Simulation summary

Within DFT (PBE), zinc-blende BP [F-43m] is found to have a volume of 11.8 Å³/atom. Experimentally, it has a volume of 11.68 Å³/atom (diffraction).